Simulation summary

Task: estimate the DFT-HSE06 result for Fr$_2$Rb$_3$F$_6$ [C2/m].
Answer: calculated spin-resolved band gap (one channel) 7.53 eV

Task: estimate the DFT-r2SCAN result for Y$_{12}$Fe$_6$Al [Im$\bar{3}$] (remark: metallic, and in good metals electrons carry most of the heat).
Answer: bulk modulus divided by modulus of rigidity 1.90, longitudinal elastic wave velocity (v$_l$) 4.28 km/s, shear sound velocity 2.38 km/s, mean sound speed 2.65 km/s, Debye temperature (Θ$_D$) 270 K and minimum lattice contribution to the thermal conductivity 0.59 W m⁻¹ K⁻¹

When FeSn (P6/mmm) is measured, the band gap is 0 eV (metallic, no gap).
Q: What does r2SCAN+DMFT at 600 K with a fixed double counting, paramagnetic give for kagome iron monostannide?
A: The calculated paramagnetic-phase band gap from dynamical mean-field theory is 0.0 eV, the largest single-axis instantaneous local moment from dynamical mean-field theory is 2.19 Bohr magnetons and the long-lived local magnetic moment (DMFT) is 1.53 Bohr magnetons.

Q: What does r2SCAN+DMFT at 600 K with a fixed double counting give for CaCu5-type lanthanum pentanickel [P6/mmm] (double counting: fixed, bands: r2scan, kelvin: 600)?
A: The magnetic-ion contribution to the states at the poorer edge of the DMFT gap (0 if there is no gap or a wide band sets it) is 0.00 %.

Task: estimate the DFT-r2SCAN result for a (101)-oriented surface of tetragonal barium tungstate (outermost layer Ba, subsurface O).
Answer: γ$_{surf}$ 0.6 J m⁻²

Task: estimate the DFT-r2SCAN result for La$_6$Pt$_{13}$Zn$_4$ [Im$\bar{3}$m].
Answer: N(E$_F$) including spin-orbit coupling 0.44 per eV per atom and E$_{coh}$ (SOC) 5.21 eV/atom

Task: estimate the DFT-HSE06 result for C$_9$H$_{10}$ClN$_3$O$_5$Ru [P$\bar{1}$].
Answer: calculated minimum direct band gap 3.59 eV and calculated SOC-corrected band gap 3.57 eV

Task: estimate the DFT-r2SCAN result for BaSi$_6$N$_8$ [Imm2].
Answer: lattice dilation term of the bandgap temperature coefficient at 300 K 0.01 meV/K, lattice expansion contribution to the zero-point renormalization of the band gap -3 meV and band gap shift at 300 K due to zero-point and thermal lattice expansion 0.00 meV